According to r²SCAN, hexagonal PuCl3 (P63/m) (remark: without LO-TO splitting) has a top zone-centre optical mode of 258 cm^-1.

At the r²SCAN level, Ti2NbMo (F-43m) shows a mean atoms-in-molecules (AIM) charge on Ti of 0.88 e, a mean atoms-in-molecules (AIM) charge on Nb of -0.18 e and a mean atoms-in-molecules (AIM) charge on Mo of -1.58 e.

According to r²SCAN, monoclinic Ba3Au4Sn2 (C2/m) has a per-atom electron population of the occupied Ba(5p) states of 6.0, an occupied Ba 5p band center relative to the Fermi level of -13.70 eV, a per-atom electron population of the occupied Au(5d) states of 9.8, an occupied Au 5d band center relative to the Fermi level of -4.31 eV, a per-atom electron population of the occupied Sn(5s) states of 1.7 and an occupied Sn 5s band center relative to the Fermi level of -7.01 eV.

At the HSE level, monoclinic WP4O12 (C2/m) shows a largest magnitude of the magnetisation integrated over one W-centred atomic sphere of 0.93 μ_B.

According to r²SCAN, Fe3As (Pm-3m) has a ΔHf of -0.1 eV atom⁻¹.

At the r2SCAN+rVV10 level, trigonal Ca2SnI3 (P3m1) (gap: HSE06, wavelength: 589, thickness: 500) shows a calculated Kane energy EP of the lowest direct interband transition of 0.01 eV.

According to r²SCAN, cubic MgTiRhGa (F-43m) (evaluated at temperature T = 300 K) has a median heat-carrier MFP of 22 nm, a median group speed of heat-conducting phonon modes of 2.8 km s⁻¹ and a median phonon lifetime (heat-carrying modes) of 7.2 ps.

At the r²SCAN level, monoclinic FeCo4Ga (C2/m) shows a plasma energy ħω_p of 5.87 eV, a root mean square (RMS) electron velocity on the Fermi surface of 4.67 ×10⁵ m/s, a ρ0 × λ of 9.95 ×10⁻¹⁶ Ω m², a minimum plasma energy ħω_p of 5.69 eV, a maximum plasma energy ħω_p of 6.01 eV and a ρλ product along the best axis of 8.45 ×10⁻¹⁶ Ω m².

At the r2SCAN+rVV10 level, rhombohedral Y7BCl12 (R-3) shows a saturation magnetic polarisation Js of 0.045 T and a P(EF) of 0.0 %.

At the HSE level, trigonal SmCuS2 (P3m1) shows a ρ of 5.36 g/cm³ and a decomposition energy ΔEd (compound minus competing phases) of 41 meV atom⁻¹.

According to GGA-PBEsol, Hf3Cr2C2N3 (R3m) has a ρ of 11.17 g/cm³, an average distance from each atom to its closest neighbor of 2.150 Å, an a-axis length of 3.134 Å, a cell length c of 36.97 Å and an average distance from the Hf site to its 6 nearest neighbors of 2.244 Å.

According to r2SCAN+rVV10 shifted to the HSE06 gap, cubic Cs2KAmCl6 (Fm-3m) has a threshold energy for direct absorption of 10 per micrometer of 6.49 eV, an absorption coefficient at 589 nm from direct transitions of 0.00 per μm and an ideal PCE at 0.5 μm absorber thickness (direct transitions only) of 0.7 %.

At the r2SCAN+rVV10 level, tetragonal AgInSe2(101) covered by trigonal MgCl2(0001) shows a work of separation per unit area of 0.150 J/m², a shortest interfacial contact distance of 3.42 Å and an interfacial dipole of -0.0943 eV.

According to optB86b-vdW, rhombohedral In3Te4 (R-3m) has a ρ of 6.56 g/cm³, a decomposition energy ΔEd (compound minus competing phases) of -7 meV atom⁻¹ and a density of states at the Fermi energy of 0.22 per eV per atom.

According to r²SCAN, Ba2SrWO6 (Fm-3m) has an energy above the convex hull of 23 meV atom⁻¹, a cohesive energy of the solid of 6.06 eV atom⁻¹, a ρ of 6.68 g/cm³ and a formation enthalpy with spin-orbit coupling of -2.966 eV atom⁻¹.

At the PET-OMat-S (machine-learned potential) level, cubic InCu4Sn (F-43m) shows a lowest zone-centre optic mode frequency (negative when imaginary) of 45.36 cm^-1.

At the GGA-PBEsol level, tetragonal Pb3ZnSe4 (P4/mmm) shows a cell volume per atom of 26 Å³/atom.

At the r²SCAN level, Y2Mo3O12 (Pba2) (at 300 K) shows a 50% quantile of the κL-weighted phonon frequency distribution of 33 cm^-1.

According to r²SCAN, tetragonal Ti2NiOsSb2 (I-42d) has an energy above the convex hull of 0.0 meV atom⁻¹, a cohesive energy of the solid of 5.15 eV atom⁻¹, a ρ of 8.88 g/cm³ and a formation enthalpy with spin-orbit coupling of -0.604 eV atom⁻¹.

According to r²SCAN, AgZnVO4 (I-4) has a me* of 1.60 m₀.

At the r²SCAN level, Zr5VRu4 (P4/mmm) shows an average Bader volume of Zr of 13.9 Å3, an average Bader volume of V of 18.9 Å3 and an average Bader volume of Ru of 22.1 Å3.

According to r²SCAN, orthorhombic BaLa2O4 (Cmcm) (+1.5% uniaxial strain parallel to [100]) has a ΔE vs. the undeformed cell of 1.913 meV atom⁻¹ and a σ_uniaxial (tensile > 0) of 2.384 GPa.

According to HSE, monoclinic Rh3Cu6InSn2 (C2/m) (shear strain of +1.5% between the [010] and [100] directions) has a density of states within about 0.4 eV of the Fermi energy of 0.324 states/eV per atom, a ΔE vs. the undeformed cell of 0.597 meV atom⁻¹ and a shear stress of 0.881 GPa.

At the r2SCAN+rVV10 level, rhombohedral Nb2CSb2 (R-3m) shows a plasma energy ħω_p of 4.83 eV, a root mean square (RMS) electron velocity on the Fermi surface of 6.42 ×10⁵ m/s, a ρ0 × λ of 14.9 ×10⁻¹⁶ Ω m², a minimum plasma energy ħω_p of 1.24 eV, a maximum plasma energy ħω_p of 5.85 eV and a ρλ product along the best axis of 10.3 ×10⁻¹⁶ Ω m².

According to r2SCAN with HSE06 band edges, Nb on Si's site in MgSiAsP (Cc) has a zero-phonon line energy E_ZPL for capture of an electron by the defect with charge +1 of 1.00 eV, a relaxation energy for electron capture in charge state +1 of 0.13 eV, a mean phonon energy Eph for capture of an electron by the +1 charge state of 35 meV, a lower limit on the Huang–Rhys factor for electron capture by a center of charge +1 of 3.8, a classical barrier height Eb for radiationless electron capture at defect charge +1 of 1.39 eV and an Eem (radiative e⁻ capture, initial charge +1) of 0.87 eV.

At the HSE level, triclinic C9H13N3O3 (P-1) shows a calculated energy gap of 3.5 eV.

At the HSE level, monoclinic KCuMnCl6 (C2) shows a largest magnitude of the magnetisation integrated over one Mn-centred atomic sphere of 3.72 μ_B, a largest magnitude of the magnetisation integrated over one Cu-centred atomic sphere of 0.67 μ_B and a largest magnitude of the magnetisation integrated over one Cl-centred atomic sphere of 0.11 μ_B.

According to r²SCAN, Ag2BiO3 (Pnn2) has an a-axis length of 6.043 Å, a cell length b of 6.300 Å and a cell length c of 9.591 Å. In the lab, it shows a = 5.983, b = 6.324, c = 9.576 Å (diffraction, on the paper's own axes).

At the BEEF-vdW level, tetragonal AuCuIn2Te4 (I-4) shows a ΔHf of -0.2 eV atom⁻¹.

According to r2SCAN-L, hexagonal HfMoN2 (P-6) has a ΔHf of -1.2 eV atom⁻¹.

At the r2SCAN+rVV10 shifted to the HSE06 gap level, monoclinic Tl2NpSnS4 (P2/m) shows a long-wavelength refractive index of 3.06, an electronic contribution to the dielectric constant of 9.35, a refractive index at 589 nm of 3.28, a long-wavelength birefringence of 0.217, a birefringence at 589 nm of 0.126 and a threshold energy for direct absorption of 1 per micrometer of 1.30 eV.

At the HSE level, a H interstitial in monoclinic ordered ZnTe0.5Se0.5 (Cm) shows a transition level ε(−/+) measured from the VBM of 1.18 eV and a transition level ε(−/+) measured down from the CBM of 0.93 eV.